First-principles data

Compound & Symmetry & System & Functional & Remark & Result & measured \\
\hline
CaO & P6₃/mmc & - & HSEsol & - & calculated E_g (direct) 4.400 eV & CaO (NaCl structure, Fm-3m): smallest direct gap 6.88 eV (2 K, at X) \\
LiYSeS & R3m & - & DFT (r2SCAN) & - & Li RMS displacement per axis at 298 K 0.201 angstrom; Y RMS displacement per axis at 298 K 0.092 angstrom; Se RMS displacement per axis at 298 K 0.093 angstrom; S RMS displacement per axis at 298 K 0.095 angstrom & - \\
Co₂WSi₃ & P4̄m2 & - & DFT (r2SCAN) & doubtful: the gap is so narrow that the bands may be inverted & directionally averaged hole effective mass (harmonic mean) 0.390 m0 & - \\
K2Al(SO4)F3 & Pbcn & - & DFT (r2SCAN) & - & EFG tensor eigenvalue V_zz for K -1.68 ×10²¹ V/m²; electric field gradient asymmetry η at the potassium nucleus 0.89; size of the K NMR quadrupolar coupling C_Q 2.44 MHz; highest-frequency K NQR line 1.37 MHz; EFG tensor eigenvalue V_zz for Al -2.49 ×10²¹ V/m²; electric field gradient asymmetry η at the aluminum nucleus 0.46 & - \\
PrZr₂F₁₁ & Ibam & - & DFT (r2SCAN) & - & density-of-states mass of conduction electrons 6.0 m0; conduction band effective density of states N_c at 300 K 3.7e+20 per cm³; ΔE to next CB 0.02 eV; effective hole mass 11 m0; DOS effective mass m*_DOS (holes) 10 m0; effective density of states in the valence band at 300 K 8.4e+20 per cm³ & - \\
BP & P4₂/mnm & - & DFT (r2SCAN) & - & density 2.826 g cm⁻³; mean nearest-neighbor separation 1.942 angstrom; unit cell dimension a 5.545 angstrom; lattice parameter c 3.194 angstrom; average distance from B to its 4 nearest neighbors 1.967 angstrom & BP (cubic, F-43m): density 2.97 g/cm³ \\
Rb₂AgBiCl₆ & I4/m & - & r²SCAN+rVV10 & - & in-plane (ab) hole effective mass 0.43 m0; m*_h,∥c 2.3 m0 & - \\
Ag₂MgF₈ & P2₁/c & (010) surface, F termination above half a plane of F, AgF, half a plane of F and Mg & DFT (r2SCAN) & - & E_surf 0.31 J/m2 & - \\
Pm₆BiO₁₂ & R3̄ & - & DFT (r2SCAN) & 4f levels left out & density of states at the Fermi level with spin-orbit coupling 0.42 per eV per atom & - \\
Ag₂BiCl₆ & P4₂/mnm & - & r²SCAN+rVV10 & - & DOS at E_F 0.47 per eV per atom & - \\
SrTaO₂N & Cc & - & DFT (r2SCAN) & - & low-frequency dielectric constant 66.1 & SrTaO2N (alloy, I4/mcm): static permittivity 80 (film, capacitance) \\
Mg₄ZnAl & I422 & - & PET-OMAD-S (machine-learned potential) & - & wavenumber of the lowest-lying optical phonon at the Brillouin zone centre (negative if imaginary) 108.5 cm⁻¹ & - \\